* Cd3PtGa3Ge2 (space group P-62m, #189), at the lattice parameters of Mg3PtGa3Ge2: SCAN+rVV10 calculated bandgap 0.00 eV
* PuClF (space group P-6m2, #187): r²SCAN shifted to the HSE06 gap calculated E_onset − E_g 0.12 eV, photon energy at which the direct absorption coefficient reaches 10 μm⁻¹ 1.22 eV, ideal solar conversion efficiency of a 0.5 micron thick PV cell without phonon-assisted absorption 29.5 %
* hematite (iron sesquioxide): MS2 average volume per atom 8.8 Å³/atom; vs experiment: volume = 10.04 Å³/atom (diffraction)
* D019 MoRh3, (10-11) facet, top layer 2 Rh, then MoRh: r2SCAN meta-GGA electron work function 4.49 eV
* Sr3SSe2 (space group P-3m1), at 1 GPa: DFT (PBEsol) average volume per atom 28.1 Å³/atom
* BaCa2SnBr8 (space group P2/m, #10): r²SCAN+rVV10 E_hull 63 meV atom⁻¹, cohesive energy E_c 3.76 eV per atom, calculated density 3.83 g cm⁻³, E_form (SOC) -1.928 eV per atom
* BaAgSb (space group P63/mmc, #194): r²SCAN+rVV10 in-plane electron effective mass m*_ab 0.22 m_e, electron effective mass along [001] 0.99 m_e
* Mo2O3 (space group R-3c), at 300 K: r²SCAN+U phonon thermal conductivity in the a direction inside one 100 nm grain 12 W/mK, lattice thermal conductivity along the b axis within a single 100 nm grain 12 W/mK, c-axis lattice thermal conductivity of a single 100 nm grain 19 W/mK
* Hf4AuC2Bi (space group P-6m2, #187): r2SCAN meta-GGA shear elastic modulus 61.4 GPa, Young's modulus (Y) 162 GPa, Poisson's ratio ν 0.32, calculated density 13.8 g cm⁻³, bulk modulus under hydrostatic loading 152 GPa, universal anisotropy index A^U 0.44
* ScZr2Cu (space group P4mm, #99): r2SCAN meta-GGA logarithmic volume derivative of the magnetic moment 0.64, bulk modulus under hydrostatic loading 89.0 GPa
* Ba2GaSbAs (space group P21/m, #11), antimony-121 Mössbauer spectra: r²SCAN+rVV10 δ_IS (Sb, rel. to InSb) 0.17 mm/s, quadrupole coupling eQV_zz at the Sb site 8.53 mm/s, principal EFG component V_zz at the Sb site -19.5 ×10²¹ V/m², EFG asymmetry parameter η at the Sb site 0.95
* BaMg2As2 (space group Fddd, #70), at the lattice parameters of BaMg2P2: DFT (PBEsol) calculated minimum direct energy gap 0.718 eV
* B2 rhodium aluminide (space group Pm-3m, #221): r²SCAN + SOC (remark: The undoped crystal's own electrons and holes change the coefficient by 10 μV/K or more up to 10²¹ per cm³ at 300 K, up to 10²¹ at 600 K and up to 10²¹ at 900 K, and the second set's often at heavier doping and lower temperature too. Those values, of which some even have their sign reversed, hang on the overlap, and on giving electrons and holes the same relaxation time. HSE06 gives these bands no gap) number density of carriers of each sign without doping at 300 K 4.2e+21 cm^-3, number density of carriers of each sign without doping at 600 K 4.2e+21 cm^-3, number density of carriers of each sign without doping at 900 K 4.3e+21 cm^-3
* β-Ga1.5Al0.5O3/β-In0.5Al0.5GaO3 heterostructure, (001) orientation, at the in-plane lattice constant of β-Ga2O3: a dielectric-dependent hybrid + SOC (remark: this method failed a lab check: barrier for holes) valence-band offset (β-Ga1.5Al0.5O3 minus β-In0.5Al0.5GaO3) -0.167 eV
* LiRh2Si2 (space group P4/mbm), electrons: HSE06 + SOC thermopower S with 1e+18 carriers/cm³ at 900 K 3 uV/K, thermopower S with 1e+19 carriers/cm³ at 900 K 3 uV/K, thermopower S with 1e+20 carriers/cm³ at 900 K 2 uV/K, thermopower S with 1e+21 carriers/cm³ at 900 K 0 uV/K
* Pm-3m ScAl3(111) on P63/mmc WS2(0001): r²SCAN+rVV10 d_min (film–substrate) 2.64 Å, interface dipole 0.14 eV